Computed values

Ti2Cr2CN3 in #166, (11-20) surface plane, 5.9 Å film | PBEsol (remark: doubtful) | work function 4.04 eV
CsNaS in #187 | PBEsol | elastic Debye temperature 184.4 K
Sr2Ca in I4/mmm | r2SCAN | unscreened plasma energy of free electrons 3.37 eV | lowest plasmon 4.36 eV | width of clear window above plasmon 0.09 eV | plasmonic quality −ε1/ε2 at 633 nm 1.8 | sunlight absorbed by an opaque piece 29 % | daylight through a 10 nm film 64 %
Sc2HfGaC in #123 | r2SCAN | shear modulus 100 GPa | Young's modulus 237 GPa | Poisson ratio 0.18 | density 6.63 g/cm³ | hydrostatic bulk modulus 123 GPa | universal anisotropy index 0.17
ZnGa2SeS3 in #1 | r2SCAN (remark: signs depend on the cell's orientation) | piezoelectric strain coefficient (d31) 0.1 pC/N | piezoelectric strain coefficient (d32) -0.1 pC/N | piezoelectric strain coefficient (d33) -0.1 pC/N | piezoelectric strain coefficient (d34) 0.3 pC/N | piezoelectric strain coefficient (d35) 0.7 pC/N | piezoelectric strain coefficient (d36) -3.0 pC/N
zirconium carbosulfide (Zr2CS) in #160 | WC | energy of formation -1.49 eV per atom
AlGa3Si2O10 in #34 | r2SCAN | calculated band gap 4.50 eV
dibarium trisilicate (Ba2Si3O8) in #4, p-type conduction | HSE06 with spin–orbit coupling (remark: The holes are so heavy that they may hop rather than move in bands, which the calculation assumes) | highest power factor over relaxation time (300 K) 1.1 ×10¹⁰ W/(m K² s) | highest power factor over relaxation time (600 K) 1.1 ×10¹⁰ W/(m K² s) | highest power factor over relaxation time (900 K) 1.1 ×10¹⁰ W/(m K² s)
TlSe-type thallium indium disulfide | r2SCAN+rVV10 | electron mass (in the ab plane) 0.56 m_e | electron mass (along c) 0.27 m_e
AlGaN2(010) (Pmc2_1) [wurtzite (10-10)] covered by Zr3AlN(001) (Cmcm) | r2SCAN+rVV10 | shortest distance across 1.93 Å | interface dipole -0.287 eV
WRh8 in #139 | r2SCAN | states at Fermi level with spin-orbit coupling 0.96 per eV per atom | cohesive energy with spin-orbit coupling 5.66 eV/atom
YbCdP2O7 in #2 | r2SCAN | mean Bader charge (Yb) 1.79 e | mean Bader charge (Cd) 1.38 e | mean Bader charge (P) 3.86 e | mean Bader charge (O) -1.56 e
ScCr3O9 in #9 | r2SCAN+U | mean electron mass 7.30 electron masses
BaBiO3 in Pm-3m | LAK | volume 17.2 Å³ per atom [measured: BaBiO3 (C2/m): volume = 16.35 Å³/atom (diffraction)]
PtNiS4 in #10, nanosheet, 1 layer | LDA | surface ionization energy 6.30 eV
Sc3In3ZrSe8 in #166, at 300 K | r2SCAN+rVV10 | frequency below which heat is carried in 100 nm grains (50%) 65 cm-1 | frequency below which heat is carried in 100 nm grains (90%) 220 cm-1
AgTiMoO6 in #1 | r2SCAN and HSE06 | largest shear thickness coupling k2 1.8 % | largest clamped film e31f 0.78 C/m² | largest harvesting figure 3.4 GPa
Ta2CN in #156, -3% biaxial strain in the (0001) plane, other dimensions held | PBEsol | lowest optical phonon at the zone centre (negative if imaginary) 62.63 cm⁻¹
Y2Pd6Sn in #164 | r2SCAN (remark: metallic, and in good metals electrons carry most of the heat) | bulk over shear modulus 6.10 | longitudinal sound speed 4.09 km/s | transverse sound speed 1.50 km/s | mean sound speed 1.70 km/s | Debye temperature 191 K | minimum lattice thermal conductivity 0.56 W/(m K)
Mn4RuCo3 in #47, Cu-for-Co substitution (Cu_{Co}) (site 1 of 2), 1 in 12 | r2SCAN | lattice constant a 2.881 Å | lattice constant b 4.119 Å | lattice constant c 8.213 Å | mean distance from the doped site to its 8 nearest neighbours 2.534 Å | change in volume per atom 1.370 %
V3Ge2Sn in #44 | revTPSS (remark: doubtful) | calculated band gap 0.00 eV
VHSe2 in R3m | r2SCAN+rVV10 | electron mass (in the ab plane) 0.92 m_e | electron mass (along c) 1.1 m_e
Co2RuIr in #119 | r2SCAN with spin–orbit coupling | orbital moments (spins along a, Ir) -0.045 μB
Al2O3(100) (C2/m) covered by NiO(100) (Fm-3m) | r2SCAN+rVV10 | work of separation 2.19 J/m² | shortest distance across 1.93 Å | interface dipole -0.477 eV